Calculated properties

HSE06 hybrid DFT gives Ac₃LuO₄Se₂ [Cm, no. 8] a computed electronic band gap of 3.07 eV. r2SCAN meta-GGA predicts that GaTa4Se8 [F-43m] has a computed electronic band gap of 0.00 eV. Experimentally, it has a band gap of 0.12 eV (cubic lacunar spinel, 300 K, optical conductivity). HSE06 hybrid DFT predicts that Ba4Mn2ScSbO10F [I41md] has a computed electronic band gap of 1.84 eV. r²SCAN+rVV10 predicts that Sn₂TeSe [P2₁/c, no. 14] has a computed electronic band gap of 0.58 eV. r2SCAN meta-GGA predicts that Hf₆Co₇Ga₁₆ [Fm3̄m, no. 225] has a computed electronic band gap of 0.00 eV. HSE06 hybrid DFT gives CsCu3TiS4 [P21/m] a computed electronic band gap of 2.55 eV. HSE06 hybrid DFT gives Sr4BiI5 [C2/m] a computed electronic band gap of 1.98 eV. r2SCAN meta-GGA gives MgY₂S₃ [P3̄m1, no. 164] a computed electronic band gap of 0.00 eV. HSE06 hybrid DFT gives WCoP₈ [P3̄1c, no. 163] a computed electronic band gap of 0.00 eV. r2SCAN meta-GGA gives Ba₂LaOsO₆ [Fm3̄m, no. 225] a computed electronic band gap of 0.81 eV. RS-DDH predicts that Pb2TiO4 [I4/mmm] (at 6 GPa) has a computed electronic band gap of 2.21 eV. HSE06 hybrid DFT predicts that GaAlCl₄ [P2₁/c, no. 14] has a computed electronic band gap of 5.53 eV. r2SCAN meta-GGA predicts that Sc₆Ni₈Pt₈Si₇ [Fm3̄m, no. 225] has a computed electronic band gap of 0.00 eV. evGW0@r²SCAN gives Ca₆S₅Se [C2/m, no. 12] (-1% uniaxial strain along [100]) a computed electronic band gap of 4.38 eV. HSE06 hybrid DFT gives Na₂MnUN₄ [P2/m, no. 10] a computed electronic band gap of 1.35 eV. HISS gives Pd₅Pt [P4/mmm, no. 123] a computed electronic band gap of 0.00 eV. HSE06 hybrid DFT predicts that ScNiCu [Cmcm, no. 63] has a computed electronic band gap of 0.00 eV. r²SCAN+rVV10 predicts that GdHIBr [P6₃mc, no. 186] has a computed electronic band gap of 2.93 eV. r²SCAN+rVV10 gives RbCuSe [Pnma] a computed electronic band gap of 1.69 eV. rMS-RPBEl predicts that Ti₂Ta₂Se₇Te [Pm, no. 6] (-2% biaxial strain in the (001) plane) has a computed electronic band gap of 0.00 eV. HSE06 hybrid DFT predicts that RbLiS [P6̄m2, no. 187] (on the lattice of RbLiSe) has a computed electronic band gap of 3.21 eV. LAK gives SnCd2SSe2 [P3m1] a computed electronic band gap of 0.23 eV. r²SCAN+rVV10 predicts that CsVTe₂ [C2/c, no. 15] has a computed electronic band gap of 0.00 eV. HSE06 hybrid DFT gives Sb₂Se [P1, no. 1] a computed electronic band gap of 0.71 eV. HSE06 hybrid DFT gives WO(SO₄)₂ [P2₁/c, no. 14] a computed electronic band gap of 5.46 eV. HSE06 hybrid DFT predicts that BaHf₁₅O₃₁ [P1, no. 1] has a computed electronic band gap of 4.92 eV. r2SCAN meta-GGA predicts that Gd₂Zr₂O₇ [Fd3̄m, no. 227] has a computed electronic band gap of 3.55 eV. r²SCANh predicts that alpha-Sr₃(PO₄)₂ has a computed electronic band gap of 7.38 eV. DFT (PBEsol) gives Cu₆InSn [P6̄m2, no. 187] (+1.5% biaxial strain in the (0001) plane, other dimensions held) a computed electronic band gap of 0.00 eV. B3LYP predicts that Pb₇MgZr₈O₂₄ [P1, no. 1] has a computed electronic band gap of 4.67 eV. HSE06 hybrid DFT gives H₂SO₅ [Pbca, no. 61] a computed electronic band gap of 7.26 eV. r2SCAN meta-GGA gives LaCN2F [Cmcm] a computed electronic band gap of 3.13 eV.